DFT results

crystal & space group & system & method & remark & result & experiment \\
\hline
ScTi$_{2}$Mn & F$\bar{4}$3m & - & DFT-r2SCAN & - & volume 18.5 A^3/atom & - \\
Ba$_{4}$Hg$_{3}$Tl & I4/mmm & - & DFT-r2SCAN & - & 6p orbital population per Tl atom (occupied states) 3.2; DOS-weighted average of E − E$_{F}$ over occupied Tl 6p states -0.84 eV & - \\
perovskite SrIrO$_{3}$(210) slab & Pnma & - & DFT-r2SCAN & - & vacuum work function 4.62 eV & SrIrO3 (orthorhombic perovskite, Pnma): work function = 5.3 eV (film, XPS secondary electron cut-off) \\
Ag$_{3}$CuF$_{7}$ & Cm & - & DFT-r2SCAN & without LO-TO splitting & top zone-centre optical mode 462 cm-1 & - \\
Li2SmErSe4 & P2/m & - & DFT-r2SCAN & - & volume 23.4 A^3/atom & - \\
NdCoAsO & P4/nmm & - & DFT-r2SCAN & - & B$_{0}$ 104 GPa & bulk modulus = 111.2 GPa (powder, 300 K, synchrotron XRD in a diamond anvil cell to 23.6 GPa) \\
RbKHgBr$_{4}$ & P2$_{1}$/m & - & r2SCAN+rVV10 & - & rubidium electric field gradient (V$_{zz}$) -1.73 ×10²¹ V/m²; Rb quadrupolar asymmetry parameter η$_{Q}$ 0.01; magnitude of the Rb quadrupole coupling constant 5.57 MHz; highest nuclear quadrupole resonance frequency of rubidium 2.78 MHz; potassium electric field gradient (V$_{zz}$) -0.84 ×10²¹ V/m²; K quadrupolar asymmetry parameter η$_{Q}$ 0.77 & - \\
La$_{3}$Sc$_{2}$Ge$_{3}$ & P6$_{3}$/mcm & - & DFT-r2SCAN & - & calculated VBM–CBM gap 0.00 eV & - \\
Pb$_{3}$Bi(PO$_{4}$)$_{3}$ & Cc & - & PBE0 & - & calculated minimum direct band gap 5.88 eV & - \\
RbMgBi & P4/nmm & (110) plane strained biaxially by -1.5% & DFT-HSE06 & - & lowest optical phonon frequency at Γ (imaginary shown as negative) 52.61 cm-1 & - \\
iron diboride & Pmmn & - & DFT-r2SCAN & - & interband ε$_{2}$ at 0.5 eV 29; interband ε$_{2}$ at 0.75 eV 35; interband ε$_{2}$ at 1 eV 28; interband ε$_{2}$ at 1.25 eV 21; interband ε$_{2}$ at 1.5 eV 19; interband ε$_{2}$ at 2 eV 15 & - \\
Cs2NiF5 & P4/mmm & - & r2SCAN+rVV10 & - & volume 20.2 A^3/atom & - \\
Ca2La2Ir & P4/mmm & - & DFT-PBEsol & - & lowest optical phonon frequency at Γ (imaginary shown as negative) 59.65 cm-1; ab-plane electron-phonon resistivity at 300 K 49.08 μΩ·cm; phonon contribution to the c-axis resistivity at 300 K 52.61 μΩ·cm; λ$_{ep}$ 0.315; electronic MFP λ$_{e}$ (T = 300 K) 5.978 nm & - \\
RbTl$_{3}$Cr$_{2}$Cl$_{9}$ & P$\bar{3}$m1 & - & r2SCAN+U+rVV10 & - & m$_{h}$ (∥ ab) 2.6 m0; m$_{h}$* (∥ c) 5.4 m0 & - \\
La$_{3}$Li$_{3}$Bi$_{4}$ & I$\bar{4}$3d & - & PBEsol0 & - & calculated VBM–CBM gap 1.27 eV & - \\
Sr6Y2Ga4O15 & C2 & - & DFT-r2SCAN & - & elastic stiffness C46 4.6 GPa & - \\